Experimental results

- CeIr2 (Fd-3m, Z = 8, single crystal, single-crystal X-ray diffraction): volume of the conventional unit cell (lab-measured) 435.6 Å³